w-BN (P63mc): theory against experiment

### Transverse speed of sound
| source | value | notes |
|---|---|---|
| lab | 11450 m/s, or 11.45 km/s | wurtzite, orientational average, inelastic X-ray scattering |
| DFT-LDA | 10.63 km/s | calculated |
| PET-MAD-S 1.6 (machine-learned potential) | 10.37 km/s | calculated |
| rVV10 | 10.51 km/s | calculated |
| GGA-PBE | 10.54 km/s | calculated |
| vdW-DF-cx | 10.55 km/s | calculated |
| GGA-PBEsol | 10.55 km/s | calculated |
| SevenNet-l3i5 (machine-learned potential) | 8.966 km/s | calculated |
| PET-MAD-S 1.6+D3(BJ) (machine-learned potential) | 10.4 km/s | calculated |
| PET-OMAD-S (machine-learned potential) | 10.14 km/s | calculated |
| GFN1-xTB (tight binding) | 10.18 km/s | calculated |
| rev-vdW-DF2 | 10.53 km/s | calculated |
| revPBE+D3(BJ) | 10.68 km/s | calculated |
| PET-OMat-S+D3(BJ) (machine-learned potential) | 10.51 km/s | calculated |
| r²SCAN | 10.77 km/s | calculated |

### Debye temperature
| source | value | notes |
|---|---|---|
| lab | 1460 K | w-BN (wurtzite) |
| PET-OMat-S+D3(BJ) (machine-learned potential) | 1899 K | calculated |
| vdW-DF-cx | 1895 K | calculated |
| PET-OMat-S (machine-learned potential) | 1874 K | calculated |
| PET-OMAD-S (machine-learned potential) | 1834 K | calculated |
| revPBE+D3(BJ) | 1936 K | calculated |
| DFT-LDA | 1936 K | calculated |
| rev-vdW-DF2 | 1895 K | calculated |
| GFN1-xTB (tight binding) | 1840 K | calculated |
| PET-MAD-S 1.6 (machine-learned potential) | 1871 K | calculated |
| SevenNet-l3i5 (machine-learned potential) | 1626 K | calculated |
| GGA-PBE | 1892 K | calculated |
| r²SCAN | 1940 K | calculated |
| GGA-PBEsol | 1905 K | calculated |
| PET-MAD-S 1.6+D3(BJ) (machine-learned potential) | 1881 K | calculated |

### Formation energy
| source | value | notes |
|---|---|---|
| lab | -263.2 kJ/mol, or -1.364 eV/atom | formation enthalpy, powder, 298.15 K, fluorine bomb calorimetry |
| lab | -262 kJ/mol, or -1.36 eV/atom | formation enthalpy, w-BN (wurtzitic), 298 K, derived from measured w-BN to h-BN transformation enthalpy, differential scanning calorimetry |
| PBE+D3(BJ) | -1.262 eV/atom | calculated |
| SevenNet-0 (machine-learned potential) | -1.236 eV/atom | calculated |
| HSEsol | -1.403 eV/atom | calculated |
| HSE | -1.275 eV/atom | calculated |
| PET-OMat-S+D3(BJ) (machine-learned potential) | -1.348 eV/atom | calculated |
| GGA-PBE | -1.178 eV/atom | calculated |
| PET-OMAD-S+D3(BJ) (machine-learned potential) | -1.435 eV/atom | calculated |
| rVV10 | -1.237 eV/atom | calculated |
| GGA-PBEsol | -1.367 eV/atom | calculated |
| PET-OMat-S (machine-learned potential) | -1.246 eV/atom | calculated |
| r²SCAN | -1.301 eV/atom | calculated |
| DFT-LDA | -1.593 eV/atom | calculated |
| LAK | -1.258 eV/atom | calculated |
| rev-vdW-DF2 | -1.337 eV/atom | calculated |

### Lattice constant a
| source | value | notes |
|---|---|---|
| lab | 2.55 Å | wurtzite (B4), X-ray powder diffraction |
| r2SCAN+rVV10 | 2.542 Å | calculated |
| rVV10 | 2.564 Å | calculated |
| rev-vdW-DF2 | 2.551 Å | calculated |
| DFT-LDA | 2.527 Å | calculated |
| r²SCAN | 2.546 Å | calculated |
| GGA-PBEsol | 2.542 Å | calculated |
| HSE | 2.535 Å | calculated |
| GGA-PBE | 2.554 Å | calculated |

### Heat capacity at 300 K
| source | value | notes |
|---|---|---|
| lab | 16.51 J/(mol K) | heat capacity, w-BN (wurtzite), 300 K |
| lab | 16.63 J/(mol K) | heat capacity, wurtzite, 298 K |
| lab | 16.45 J/(mol K) | heat capacity, w-BN, wurtzite, 298.15 K, adiabatic calorimetry |
| r²SCAN | 16.14 J/(K mol BN) | calculated |
| GGA-PBE | 16.7 J/(K mol BN) | calculated |
| PET-OMAD-S (machine-learned potential) | 17.09 J/(K mol BN) | calculated |
| GGA-PBEsol | 16.36 J/(K mol BN) | calculated |

### Longitudinal speed of sound
| source | value | notes |
|---|---|---|
| lab | 16000 m/s, or 16 km/s | wurtzite, orientational average, inelastic X-ray scattering |
| PBE+D3(BJ) | 16.09 km/s | calculated |
| rev-vdW-DF2 | 16 km/s | calculated |
| PET-MAD-S 1.6+D3(BJ) (machine-learned potential) | 15.78 km/s | calculated |
| revPBE+D3(BJ) | 16.16 km/s | calculated |
| vdW-DF-cx | 16.08 km/s | calculated |
| GGA-PBEsol | 16.09 km/s | calculated |
| r²SCAN | 16.33 km/s | calculated |
| rVV10 | 15.91 km/s | calculated |
| PET-OMAD-S (machine-learned potential) | 15.53 km/s | calculated |
| PW91 | 16.02 km/s | calculated |
| PET-MAD-S 1.6 (machine-learned potential) | 15.73 km/s | calculated |
| GGA-PBE | 16 km/s | calculated |
| PET-OMat-S+D3(BJ) (machine-learned potential) | 15.97 km/s | calculated |
| DFT-LDA | 16.23 km/s | calculated |

### Thermal expansion at 300 K
| source | value | notes |
|---|---|---|
| lab | 2.7 10⁻⁶/K | wurtzite (w-BN) |
| GGA-PBE | 1.823 10⁻⁶/K | calculated |
| r²SCAN | 1.621 10⁻⁶/K | calculated |
| PET-OMAD-S (machine-learned potential) | 1.825 10⁻⁶/K | calculated |
| GGA-PBEsol | 1.642 10⁻⁶/K | calculated |

### Lattice constant c
| source | value | notes |
|---|---|---|
| lab | 4.213 Å | w-BN, 298 K, X-ray structural analysis |
| DFT-LDA | 4.181 Å | calculated |
| r²SCAN | 4.212 Å | calculated |
| HSE | 4.191 Å | calculated |
| GGA-PBEsol | 4.205 Å | calculated |
| rVV10 | 4.242 Å | calculated |
| r2SCAN+rVV10 | 4.205 Å | calculated |
| rev-vdW-DF2 | 4.221 Å | calculated |
| GGA-PBE | 4.224 Å | calculated |

### Bulk modulus
| source | value | notes |
|---|---|---|
| lab | 400 GPa | wurtzite, 300 K |
| lab | 390 GPa | wurtzite, angle-dispersive XRD |
| GGA-PBE | 372.2 GPa | calculated |
| PET-OMAD-S (machine-learned potential) | 365.3 GPa | calculated |
| r²SCAN | 392 GPa | calculated |
| optB88-vdW | 374.8 GPa | calculated |
| DFT-LDA | 402.1 GPa | calculated |
| PET-OMat-S+D3(BJ) (machine-learned potential) | 378.2 GPa | calculated |
| rVV10 | 361.8 GPa | calculated |
| PET-OMat-S (machine-learned potential) | 360.1 GPa | calculated |
| PW91 | 375.1 GPa | calculated |
| MACE-MPA-0 (machine-learned potential) | 401.1 GPa | calculated |
| GGA-PBEsol | 386.3 GPa | calculated |
| PBE+D3(BJ) | 383.3 GPa | calculated |
| PET-MAD-S 1.6 (machine-learned potential) | 364.4 GPa | calculated |
| vdW-DF-cx | 379.6 GPa | calculated |

### Density
| source | value | notes |
|---|---|---|
| lab | 3.49 g/cm³ | wurtzite, 296 K |
| r2SCAN+D4 | 3.51 g/cm³ | calculated |
| DFT-LDA | 3.565 g/cm³ | calculated |
| HSE06+D3 | 3.58 g/cm³ | calculated |
| r2SCAN+rVV10 | 3.5 g/cm³ | calculated |
| HSEsol | 3.57 g/cm³ | calculated |
| vdW-DF-cx | 3.47 g/cm³ | calculated |
| GGA-PBE | 3.453 g/cm³ | calculated |
| r²SCAN | 3.49 g/cm³ | calculated |
| rev-vdW-DF2 | 3.464 g/cm³ | calculated |
| GGA-PBEsol | 3.502 g/cm³ | calculated |
| HSE | 3.53 g/cm³ | calculated |
| rVV10 | 3.413 g/cm³ | calculated |